Calculated properties

Fe2NiBe3 (P63/mmc, #194) | PBE | density 5.93 g/cm³ | energy above competing phases 68 meV/atom | cohesive energy 4.52 eV/atom | states at Fermi level 0.66 per eV per atom
Sr2CuRhO6 (I4/m, #87) | r2SCAN | density 6.08 g/cm³ | energy above competing phases 25 meV/atom | cohesive energy 4.73 eV/atom | states at Fermi level 0.20 per eV per atom
PbHg2Cl6 (P-31m) | HSE06 | computed band gap 3.29 eV
FeRhF6 (Fm-3m) | r2SCAN | density 3.86 g/cm³ | energy above competing phases 64 meV/atom | cohesive energy 4.07 eV/atom
TaCrN2 (P3m1, #156) | PET-OMat-S (machine-learned potential) | energy of formation -0.67 eV per atom
ZnSiN2 (P3m1), -1% biaxial strain in the (10-10) plane | HSE06 | computed smallest direct gap 2.059 eV
face-centered cubic La | PBEsol | Drude plasma energy (mean over directions) 5.888 eV | resistivity times mean free path, ρλ (mean over directions) 7.238 10⁻¹⁶ Ω m²
Sc5Sb3 (P4/nmm, #129) | PBEsol | volume 22.9 Å³ per atom
Na4Ti5O12 (P-3) | r2SCAN | energy of formation -2.98 eV per atom
hcp Cd | PBEsol (remark: doubtful) | density of states within about 0.2 eV of the Fermi level 0.221 states/eV per atom
Mn2ZrSn (Fm-3m, #225) | r2SCAN | volume 17.7 Å³ per atom
TiMoN (I41md, #109) | r2SCAN | computed band gap 0.00 eV
BaAlGeH (P3m1) | MS2 | volume 21.3 Å³ per atom [measured: volume 21.32 Å³/atom (300 K, diffraction)]
KBrO3 (R3m) | PET-OMat-S (machine-learned potential) | shear modulus (Hill average) 8.21 GPa | Young's modulus (Hill average) 20.23 GPa | elastic constant C11 33.79 GPa | elastic constant C12 11.33 GPa | elastic constant C13 7.11 GPa | elastic constant C33 11.70 GPa
cubic AlP, +2.4% isotropic strain within the (001) plane | PBEsol | computed smallest direct gap 2.792 eV [measured: unstrained AlP (F-43m): smallest direct gap 3.62 eV (experimental value from Madelung's handbook)]
RbTe (P-62m, #189) | HSE06 | computed band gap 1.24 eV
NiRuGeSi (P1, #1), superlattice, 4/4 stacking | PBE | volume 13.2 Å³ per atom
tetragonal rutile SnO2, +3% isotropic strain within the (001) plane | rigid-ion Morse (force field) | volume 12.5 Å³ per atom [measured: unstrained SnO2 (P42/mnm): volume 11.92 Å³/atom (diffraction)]
rock-salt CsH (Fm-3m, #225) | PET-OMAD-S (machine-learned potential) | bulk modulus 9 GPa [measured: bulk modulus 8 GPa (NaCl structure)]
RbCrCl3 (P4/mbm, #127) | r²SCAN+U+rVV10 | density 3.26 g/cm³
MoSe2: monolayer MoSe2 with 1 Mo, 1 Ti and 1 H added, structure 5954ff | PBEsol | energy from the start 0.84 eV
Cs3Mn2O8 (R-3m, #166) | r2SCAN | bulk modulus 25 GPa | shear modulus 10 GPa | Young's modulus 25 GPa
SbAs3Se6 (P1) | r²SCAN+rVV10 | energy of formation -0.17 eV per atom
YRh5 (P6/mmm, #191) | r2SCAN | energy of formation -0.33 eV per atom